{"formula": "NaCu₂Si", "sg": "R-3m", "xc": "DFT-PBEsol", "line resistivity at 8 nm linewidth and 300 K (square cross-section) [μΩ-cm]": 14.8}
{"formula": "antifluorite sodium selenide", "xc": "DFT-r2SCAN", "remark": "doubtful", "hole conductivity effective mass (directional harmonic mean) [mₑ]": 0.886}
{"formula": "ZrNbC₂", "sg": "I4₁/amd", "xc": "DFT-r2SCAN", "V/N [Å^3/atom]": 12.1}
{"formula": "thallium hexachloroplatinate", "sg": "Fm-3m", "xc": "HSEsol", "formation enthalpy [eV per atom]": -0.89}
{"formula": "zinc-blende ZnS", "sg": "F-43m", "case": "+1.5% uniaxial strain along [111], other dimensions held", "xc": "HSE06@PBE", "computed lowest direct band-gap energy E_dir [eV]": 3.311, "lab value": "unstrained ZnS (β, F-43m): band gap = 3.66 eV"}
{"formula": "B2 WMo", "sg": "Pm-3m", "xc": "revPBE", "average DOS within approximately ±0.2 eV of the Fermi level [states/eV per atom]": 0.536}
{"formula": "sodium orthosilicate", "sg": "C2/c", "xc": "DFT-r2SCAN", "density [g/cm³]": 2.65, "ΔE vs. competing phases [meV atom⁻¹]": 9, "cohesive energy E_c [eV per atom]": 4.53, "lab value": "Na4SiO4 (β (low temperature)): density = 2.58 g/cm³"}
{"formula": "Mo₆SnS₈", "sg": "R-3", "case": "+1.6% uniaxial strain along [0001]", "xc": "DFT-PBEsol", "unit-cell edge length a [Å]": 9.006, "unit cell dimension c [Å]": 11.51, "density [g/cm³]": 5.857, "average distance from each atom to its closest neighbor [Å]": 2.424, "shortest Mo–X distance (X in the first shell) [Å]": 2.383, "longest center-to-vertex distance in the Mo coordination polyhedron [Å]": 2.762, "lab value": "unstrained Mo6SnS8 (R-3): a = 9.181, c = 11.363 Å (diffraction)"}
{"formula": "rock-salt HfC", "sg": "Fm-3m", "xc": "DFT-r2SCAN", "V/N [Å^3/atom]": 12.5}
{"formula": "RhOCl2", "sg": "P42/mcm", "xc": "r2SCAN+rVV10", "density [g/cm³]": 4.16, "ΔE vs. competing phases [meV atom⁻¹]": 213, "cohesive energy E_c [eV per atom]": 3.49, "DOS at the Fermi level [per eV per atom]": 0.25}
{"formula": "CaGeSe₂", "sg": "Pm", "xc": "r2SCAN+rVV10", "density [g/cm³]": 4.49, "ΔE vs. competing phases [meV atom⁻¹]": 37, "cohesive energy E_c [eV per atom]": 4.17}
{"formula": "demicheleite-(I) (BiSI)", "sg": "Pnma", "xc": "r2SCAN+rVV10", "remark": "without LO-TO splitting", "highest phonon wavenumber at q = 0 (without LO–TO splitting) [1/cm]": 315, "lab value": "BiSI (orthorhombic paraelectric, Pnma): highest zone-centre phonon = 285 cm⁻¹ (film, Raman)"}